DFT results

With r2SCAN, we obtain for Li1 Sb1 Sc2 Te2 (P-3m1) a ratio of the DOS at EF to the average DOS on the emptier side of 0.31 and an average density of states on the emptier side of 0.18 per eV per atom.
With PBE, we obtain for Mg2SnSiN4 (C2) (remark: doubtful) a hole eff. mass (directional harmonic avg.) of 4.250 m0.
With PBE, we obtain for RuNi (P4/mmm) (remark: doubtful) an average vF of 3.505 10⁵ m/s.
With r2SCAN+rVV10, we obtain for (S4)(BBr4)2 (P-1) a ρ_calc of 3.42 g/cc, an E_hull (compound itself excluded from the hull) of 34 meV/atom and a cohesive energy (E_coh) of 2.92 eV per atom.
With r2SCAN+D4, we obtain for Al1 Bi2 Br1 Cl4 Te2 (C2/c) a layer exfoliation energy of 25.5 meV Å⁻², a monolayer ionization potential of 7.62 eV, a net sheet magnetisation of a free-standing layer of 0 μB per nm², a computed smallest direct bandgap minus fundamental bandgap of an isolated layer of 0.00 eV and a computed ΔEg (free-standing 1L − bulk) of 0.00 eV.
Calculations on Br2 Ca1 Cu2 Te1 (C2/m) with HSEsol yield a computed E_gap of 0.6 eV.
Calculations on MoSeI (F-43m) with HSE06 yield a computed minimum vertical gap between the valence and conduction bands of 1.83 eV.
With r2SCAN+D3, we obtain for tetragonal BiOCl (P4/nmm) a combined spectral width of the hyperbolic regions of 279 cm^-1 and a lowest optic-mode frequency ω_opt,min of 69 cm^-1.
With optB86b-vdW, we obtain for Pt1 Se1 Te1 (P3m1) a net magnetization of 0.0 μB per atom.
Calculations on half-Heusler TiNiSn (F-43m) (at 7.5 GPa) with PBEsol yield a hole eff. mass (directional harmonic avg.) of 0.903 m0.
With r2SCAN+rVV10, we obtain for Li1 Mn2 P3 Zn2 (P3m1) a maximum on-site magnetic moment of 3.89 μB, a saturation magnetization of 0.00 T and a magnetic energy difference ΔE = E_other − EFM (lowest-energy other order) of -316 meV per magnetic atom.
Calculations on Ag1 Li5 Mn2 P4 (I-4) with r2SCAN yield a computed E_gap of 0.0 eV.
With r2SCAN, we obtain for CuAl11O17 (P63/mmc) an E_form of -3.1 eV per atom.
Calculations on Nd1 P1 Rh3 (P4mm) with r2SCAN (remark: 4f moments left out) yield a net magnetization of 0.0 μB per atom.
Calculations on Al1 Mn4 Na5 O10 (C2/m) with r2SCAN+U+rVV10 yield a maximum on-site magnetic moment of 3.29 μB, a saturation magnetization of 0.00 T and a magnetic energy difference ΔE = E_other − EFM (lowest-energy other order) of -40.2 meV per magnetic atom.
Calculations on Li3 Sb1 (Fm-3m) (+1.6% uniaxial strain along [110]) with PBEsol yield a ρ_calc of 3.434 g/cc, a mean nearest-neighbor separation of 2.809 Å, a smallest first-neighbour distance of antimony of 2.808 Å, a d_max from Sb to its first coordination shell of 2.829 Å and a ⟨ε⊥⟩ of -0.282 %. When unstrained Li3 Sb1 (β, Fm-3m) is measured, the density is 3.29 g/cm³.
With PBE, we obtain for I1 O6 Rb2 Y1 (Fm-3m) a ρ_calc of 5.39 g/cc and a cohesive energy (E_coh) of 4.19 eV per atom.
With vdW-DF-cx, we obtain for Cl1 Ga1 Te1 (Pnnm) a V/N of 29 Å3/atom. As measured, Cl1 Ga1 Te1 (Pnnm) has a volume of 28.80 Å³/atom (diffraction).
Calculations on B6 H2 Li1 Nb2 (Amm2) (no spin) with r2SCAN yield a computed E_gap of 0.0 eV.
Calculations on TaMoN2 (P63/mmc) with RPBE yield a V/N of 11 Å3/atom.
With r2SCAN, we obtain for Fe1 P4 (P21/c) a ρ_calc of 4.18 g/cc, an E_hull (compound itself excluded from the hull) of 66 meV/atom and a cohesive energy (E_coh) of 3.93 eV per atom. Experiment gives Fe1 P4 (monoclinic, P21/c) a density of 4.13 g/cm³ (298 K, X-ray density).
With MACE-MPA-0 (machine-learned potential), we obtain for Ga6P5As (Cm) a min. optical phonon freq. at Γ (imag. as negative) of 61.85 cm^-1.
Calculations on Cd1 S1 (P63mc) with HSE06 yield a computed E_gap of 2.2 eV. In experiments on Cd1 S1 (sphalerite, F-43m), the band gap is 2.42 eV (298 K).
With r2SCAN, we obtain for VBN2 (C2/m) a shear modulus of 53 GPa and a modulus of elasticity of 141 GPa.